DFT results

crystal	space group	case	functional	remark	result	experiment
AsBrSr2	R-3m, #166	-	PBEsol	-	lowest optical phonon frequency at Γ (imaginary shown as negative) 66.94 1/cm; ⟨ε_∞⟩ 6.097; average lattice thermal conductivity at room temperature 1.607 W/m·K; phonon thermal conductivity κ_ph in the plane normal to c at room temperature 1.879 W/m·K; lattice thermal conductivity in the c direction at room temperature 1.064 W/m·K; average κ_L at room temperature (isotopically pure) 1.614 W/m·K	-
O4Pb2Si	I4/mmm, #139	-	PBE	-	theoretical bandgap 1.33 eV	-
Ca3MnO5Sr	R3m, #160	-	r²SCAN+U	-	volumetric mass density 4.13 g/cm^3; formation energy with respect to competing phases 42 meV/atom	-
B6Bi	Pm-3m, #221	-	r2SCAN	-	volumetric mass density 6.08 g/cm^3; formation energy with respect to competing phases 371 meV/atom; cohesive energy (E_coh) 5.26 eV atom⁻¹; DOS at the Fermi level 0.28 per eV per atom	-
Cu4Mn3P3	Cmcm, #63	-	r²SCAN+rVV10	-	max. atomic moment 3.56 Bohr magnetons; magnetisation μ_0M 0.00 T; magnitude of the spin polarisation P at the Fermi energy 0.0 %; energy advantage of parallel spin alignment over the best alternative arrangement -231 meV per magnetic atom	-
cubic Cs3Sb	Fm-3m	-	DD-r²SCANH with spin-orbit coupling	-	theoretical bandgap 1.90 eV	band gap 1.6 eV (DO3)
BaFeH7K	P-421m, #113	-	r2SCAN	-	volume 12.7 Å^3/atom	-
Al4OsRe4	I4/mmm, #139	-	r2SCAN	-	absorption length at 30.4 nm (TDDFT) 44.7 nm; absorption length at 58.4 nm (TDDFT) 7.6 nm; 30.4 nm reflectivity calculated with time-dependent DFT 0.36 %; 58.4 nm reflectivity calculated with time-dependent DFT 26.2 %	-
IrLi	P-6m2, #187	-	PBEsol	-	second-order elastic constant C33 219.3 GPa; second-order elastic constant C44 26.78 GPa; Voigt-Reuss-Hill Poisson ratio ν_VRH 0.314; longitudinal wave speed c_L in a polycrystal 4.442 km/s; S-wave velocity of the polycrystalline material 2.312 km/s; Debye temperature (elastic) 326.2 K	-
C3TaTiV	I4mm, #107	-	PBEsol	-	lowest optical phonon frequency at Γ (imaginary shown as negative) 180.4 1/cm	-
Th2SbN2	I4/mmm	-	r²SCAN+rVV10	-	volume 22.5 Å^3/atom	volume 22.25 Å³/atom (diffraction)
AuPdPt2	Pmm2, #25	-	EAM (force field)	-	volume 15.5 Å^3/atom	-
Ag3Pb	Pm-3m, #221	-	PBE	doubtful	mean density of states in a window of roughly ±0.4 eV centred on E_F 0.315 states/eV per atom	-
Cd3ISbSe4	P63mc, #186	-	r²SCAN+D4	-	ΔH_f -0.59 eV atom⁻¹	-
CsF7Sb2	C2/c, #15	-	PBE	-	net spin moment 0.00 μB per atom	-
Mo	Im-3m, #229	+3% uniaxial strain along [111]	PBEsol	-	volume 15.5 Å^3/atom	unstrained Mo (Im-3m): volume 15.57 Å³/atom (diffraction)
Ag3CuI4	P-43m, #215	-	PBEsol	-	volume 31.5 Å^3/atom	-
BiCl3	P21/m, #11	-	r²SCAN+D4	-	net spin moment 0.00 μB per atom	-
AgCdITe	R3m, #160	-	r²SCAN+rVV10	-	volume 34.7 Å^3/atom	-
Ge8Sb2Te11	P-3m1, #164	-	r²SCAN+rVV10	-	volume 27.9 Å^3/atom	-
TiIr3	I4/mmm	-	PBEsol	-	lowest optical phonon frequency at Γ (imaginary shown as negative) 109.0 1/cm; phonon-limited in-plane resistivity ρ_ab at room temperature 20.64 μΩ-cm; c-axis electron-phonon resistivity at room temperature 19.74 μΩ-cm; λ_ep 0.467; electron mean free path (EMFP) at room temperature 4.825 nm	-
AlSe	C2/m, #12	isolated sheet, 2 layers	r²SCAN+D3(BJ)	-	cleaving energy 0.24 J/m²	-
InKSe2	R-3m, #166	-	r2SCAN	-	volumetric mass density 4.73 g/cm^3; formation energy with respect to competing phases 56 meV/atom; cohesive energy (E_coh) 3.13 eV atom⁻¹	-
tetragonal BaC2	I4/mmm, #139	-	r2SCAN	-	net spin moment 0.00 μB per atom	-
zinc-blende SiSn	-	-	r2SCAN	-	theoretical bandgap 0.80 eV	-
LiNaS	F-43m, #216	-	GW (G0W0@PBEsol)	-	theoretical bandgap 4.82 eV	-
MnNbO6Sr2	I4/m, #87	-	r²SCAN+U	-	volumetric mass density 5.57 g/cm^3; formation energy with respect to competing phases -27 meV/atom	-
B2NP	Cm, #8	+1.5% uniaxial strain along [010]	PBE+D3	-	strain energy 3.484 meV/atom; applied uniaxial stress (σ > 0 for tension) 7.851 GPa	-
AgCs2CuO2	C2/m, #12	-	r2SCAN	-	ΔH_f -0.96 eV atom⁻¹	-
LiS2Sm	R-3m, #166	-	vdW-DF-cx	-	volume 20.8 Å^3/atom	-
KLaTe2	R-3m	-	GW (G0W0@PBEsol)	-	theoretical bandgap 2.47 eV	-
BiITe	P3m1, #156	temperature: 600, bands: hse06, doping: 20	Boltzmann transport in two models of scattering (r²SCAN's bands fitted to HSE06's, with spin-orbit coupling)	-	dual-sign Seebeck coefficient at 600 K 0 uV/K	-